First-principles data

Q: What does r2SCAN give for chalcopyrite As2CdSi (space group I-42d)?
A: The density is 5.04 g/cm3, the energy above the convex hull of competing phases is -48 meV/atom and the cohesion energy is 3.07 eV/atom.
When it is measured, the density is 5.12 g/cm³ (chalcopyrite, X-ray density, X-ray diffraction).

Task: estimate the HSE06 result for cubic double perovskite BiCs2F6Na.
Answer: V/N 19.8 Å³ per atom
As measured, it has a volume of 19.40 Å³/atom (diffraction).

Q: What does PBEsol+SOC give for rock salt CZr (space group Fm-3m)?
A: The N(E) within ~0.4 eV of EF is 0.163 states/eV per atom.

Task: estimate the LDA result for rock salt FNa (space group Fm-3m) (P = 6 GPa) (remark: without LO-TO splitting).
Answer: top zone-centre optical mode 332 1/cm
In experiments on FNa (Fm-3m) at ambient pressure, the highest zone-centre phonon is 250.5 cm⁻¹.

Q: What does r2SCAN+rVV10 give for LiHCO3·H2O (space group P-1)?
A: The density is 1.71 g/cm3, the energy above the convex hull of competing phases is 23 meV/atom and the cohesion energy is 4.52 eV/atom.

Task: estimate the r2SCAN result for O2PbZn (space group P4mm).
Answer: effective electron mass mn* in the direction of lowest mass 0.53 m0, maximum directional electron effective mass 0.53 m0, m*_DOS,e 0.64 m0, energy separation to the next conduction band at the CBM 2.26 eV, smallest splitting between the lowest and next conduction bands near the conduction band minimum 2.11 eV and hole effective mass in the lightest direction 0.55 m0

Q: What does PET-OMAD-S (machine-learned potential) give for MoS4Sr (space group I41/a)?
A: The V/N is 24.8 Å³ per atom.

Q: What does r2SCAN give for CCo3Sc (space group Pm-3m) (spin-restricted)?
A: The E_f is -0.14 eV/atom.

Task: estimate the r2SCAN result for a vanadium-on-titanium substitution (next to 4 C and 2 N) in C2N3Ti5 (space group C2/m) (on 1 of 15 sublattice sites).
Answer: N(E) within ~0.4 eV of EF 0.328 states/eV per atom

Task: estimate the r2SCAN result for LaAg3Al2 (space group P6/mmm).
Answer: E_f -0.27 eV/atom

Q: What does PBE give for ClLi (space group Pm-3n)?
A: The density is 1.35 g/cm3 and the cohesion energy is 3.36 eV/atom.
Experiment gives ClLi (NaCl type, Fm-3m) a cohesive energy of 3.58 eV per atom. Experiment gives ClLi (rock salt, Fm-3m) a density of 2.068 g/cm³ (295 K, X-ray density).

Q: What does PBE give for BiPd (space group P6/mmm)?
A: The net magnetization is 0.00 μB per atom.

Q: What does HSE06 give for F6SnTl2 (space group P-3m1)?
A: The calculated E_gap is 5.35 eV.

Q: What does rev-vdW-DF2 give for PdSSe (space group P21/c)?
A: The density is 5.83 g/cm3.

Task: estimate the PBEsol result for rock salt CHf (remark: without LO-TO splitting).
Answer: top zone-centre optical mode 451 1/cm

Q: What does r2SCAN give for Br5InPb2 (space group I4/mcm)?
A: The r2SCAN electronic dielectric constant is 5.79.